First-principles data

Formula & Symmetry & Method & Remark & ω_max(Γ) [cm^-1] & lab value \\
\hline
SbPF6 & Pm & r2SCAN+rVV10 & has imaginary modes; without LO-TO splitting & 817 & - \\
scheelite-type BaWO₄ & No. 88 & r²SCAN & without LO-TO splitting & 938 & highest zone-centre phonon = 926 cm⁻¹ (scheelite, single crystal, 300 K, Raman scattering) \\
gamma′-NbCo₃ & - & MACE-MPA-0 (machine-learned potential) & without LO-TO splitting & 242 & - \\
Ba6Ru3O14 & P3 & r²SCAN & without LO-TO splitting & 805 & - \\